Calculated properties

| Crystal | Space group | System | experiment | Functional | Remark | Result |
|---|---|---|---|---|---|---|
| tetragonal SrMnIrP₂ | I4̄m2, No. 119 | - | - | HSE06 hybrid DFT | - | volume 17.6 Å³/atom |
| Ba2Zn2Al | C2/m | - | - | DFT-LDA | - | volume 26.7 Å³/atom |
| orthorhombic LaTi₂CoIr | Cmcm, No. 63 | - | - | DFT (PBEsol) | - | density of states within about 0.2 eV of the Fermi level 0.910 states/eV per atom |
| monoclinic LiInI₄ | P2₁/c, No. 14 | - | - | r2SCAN+rVV10 | - | field gradient Vzz (Li) 0.031 ×10²¹ V/m²; field gradient's asymmetry (Li) 0.49; quadrupole coupling size (Li) 0.030 MHz; highest NQR line (Li) 0.016 MHz; field gradient Vzz (In) 4.14 ×10²¹ V/m²; field gradient's asymmetry (In) 0.98 |
| KSiSe3 | P-1 | - | - | r2SCAN+rVV10 | - | volume 28.2 Å³/atom |
| ferroelectric orthorhombic HfO₂ | - | vacancy–H defect pair (Vac_Hf–Hᵢ) | - | HSE06 hybrid DFT | v_Hf(-4) may not be converged; v_Hf can rearrange into a lower defect | binding energy (positive if they attract) (v_Hf(-4) + H_i(+1) → v_Hf–H_i(-3)) 2.46 eV |
| hexagonal Sc₂Mo₃Mn₄Al₃C₆ | P6̄2m, No. 189 | double counting: fixed, bands: r2scan, kelvin: 600 | - | r2SCAN+DMFT at 600 K with a fixed double counting | - | magnetic ions' share of the states at the poorer edge of the gap by DMFT, taken as 0 if there is no gap or a wide band sets it 0.00 % |
| orthorhombic Al₂GeO₄F₂ | Pnma, No. 62 | (100)-oriented surface, top layer 2 O, then O, from the bulk band edges | - | r2SCAN meta-GGA | - | surface ionization energy 9.62 eV |
| Mg3Ta2O8 | C2/c | electrons | - | HSE06+SOC | The electrons are so heavy that they may hop rather than move in bands, which the calculation assumes | Seebeck coefficient at 900 K (doping 1e+18 per cm³) -847 μV/K; Seebeck coefficient at 900 K (doping 1e+19 per cm³) -649 μV/K; Seebeck coefficient at 900 K (doping 1e+20 per cm³) -450 μV/K; Seebeck coefficient at 900 K (doping 1e+21 per cm³) -252 μV/K |
| Rb2ZrS4 | Pbca | - | - | r2SCAN+rVV10 | - | nearest neighbours (S–S) 2.11 Å; nearest neighbours (Zr–S) 2.50 Å; nearest neighbours (Rb–S) 3.16 Å |
| MgB2C2 | Pnnm | - | - | r2SCAN meta-GGA | - | static dielectric constant 12.0 |
| La2GdO3 | P-3m1 | (10-11) surface | - | r2SCAN meta-GGA | - | surface energy 1.01 J/m2 |
| monoclinic HgZn₂Se₃ | Cc, No. 9 | - | - | r2SCAN+rVV10 | - | energy above hull 15 meV/atom; cohesive energy 2.66 eV/atom; density 6.45 g/cm³; formation energy with spin-orbit coupling -0.626 eV/atom |
| orthorhombic VMoP | Pnma, No. 62 | - | - | r2SCAN meta-GGA | - | formation energy -0.65 eV/atom |
| triclinic CoCr₂Ti₃(PO₄)₆ | P1, No. 1 | - | - | r2SCAN+U | - | formation energy -2.59 eV/atom |
| monoclinic C₆Cl₄O₂ | P2₁/c, No. 14 | - | volume 16.71 Å³/atom (123 K, diffraction) | r2SCAN+rVV10 | - | volume 16.3 Å³/atom |
| hexagonal Na₆ZnS₄ | P6₃mc, No. 186 | - | - | r2SCAN meta-GGA | - | volume 21.4 Å³/atom |
| monoclinic Zr₈Ge₇RuO₃₂ | C2, No. 5 | - | - | HSE06 hybrid DFT | - | calculated band gap 2.43 eV |
| trigonal BiRu₂O₆ | P3̄1m, No. 162 | - | - | r2SCAN meta-GGA | - | bulk modulus 145 GPa |
| triclinic CsGeVF₆ | P1, No. 1 | - | - | r2SCAN+U | - | electron density of states mass 23 m_e; effective density of conduction states at 300 K 2.7e+21 per cm³; distance to the next conduction band of its spin 1.37 eV; distance to the conduction bottom of the other spin 1.20 eV; hole mass 23 m_e; hole density of states mass 16 m_e |
| CaAl2Si2 | P-3m1 | - | - | r2SCAN meta-GGA | - | shear modulus 47 GPa; Young's modulus 113 GPa |
| tetragonal TiVGa₂ | P4/mmm, No. 123 | - | - | r2SCAN meta-GGA | metallic, and in good metals electrons carry most of the heat | bulk over shear modulus 1.58; longitudinal sound speed 5.81 km/s; transverse sound speed 3.41 km/s; mean sound speed 3.78 km/s; Debye temperature 458 K; minimum lattice thermal conductivity 1.2 W/(m K) |
| InGaTe2 | P3m1 | -1.2% biaxial strain in the (0001) plane | - | rVV10 | - | lowest optical phonon at the zone centre (negative if imaginary) 17.68 cm⁻¹ |
| tetragonal BaPdSnGe₂ | I4mm, No. 107 | - | - | r2SCAN meta-GGA | - | quadrupole coupling size (Ge) 45.9 MHz; highest NQR line (Ge) 7.58 MHz |
| K (110)/rock salt-type ZrN (001) stack | - | - | - | r2SCAN+rVV10 | - | work of separation 0.44 J/m²; work of adhesion (at most twice the metal's surface energy) 0.26 J/m²; contact angle 0 degrees; spacing 3.25 Å |
| rhombohedral NiAuO₂ | R3̄m, No. 166 | - | - | r2SCAN+U | - | electrons per atom (filled shells, Ni 3d) 8.1; band centre from the Fermi level (filled shells, Ni 3d) -3.29 eV; electrons per atom (filled shells, Au 5d) 9.3; band centre from the Fermi level (filled shells, Au 5d) -3.92 eV; electrons per atom (filled shells, O 2p) 5.0; band centre from the Fermi level (filled shells, O 2p) -4.13 eV |
| cubic perovskite NdAlO3 | Pm-3m | - | - | r2SCAN meta-GGA | - | bulk modulus 220 GPa |
| tetragonal RbAg₅Se₃ | P4/nbm, No. 125 | - | - | r2SCAN meta-GGA | - | absorption of a small sphere in water (400 to 700 nm) 6.4 μm²/μm³; absorption of a small sphere in water (700 to 1350 nm) 2.3 μm²/μm³ |
| Pd6Ge2As | P-62m | (10-10) surface, 11.9 Å film | - | DFT (PBEsol) | - | work function 4.79 eV |
| rhombohedral Na₄Tb₃ScS₈ | R3̄m, No. 166 | - | - | HSE06 hybrid DFT | 4f levels left out | calculated band gap 2.98 eV |
| monoclinic ordered Mg₀.₅Zn₀.₅Te | Cm, No. 8 | mobile holes (h⁺) | - | HSE06+SOC | - | Seebeck coefficient at 300 K (doping 1e+18 per cm³) 470 μV/K; Seebeck coefficient at 300 K (doping 1e+19 per cm³) 282 μV/K; Seebeck coefficient at 300 K (doping 1e+20 per cm³) 131 μV/K; Seebeck coefficient at 300 K (doping 1e+21 per cm³) 35 μV/K |
| a-Ge₃₃S₁₁Sb₂₆Te₃₀ | - | - | - | r2SCAN+rVV10 | a learned potential made the glass; this method failed its lab check; its conductivities tend to be low | Allen-Feldman thermal conductivity at 300 K 0.165 W/(m K); thermal diffusivity at 300 K 0.124 mm²/s |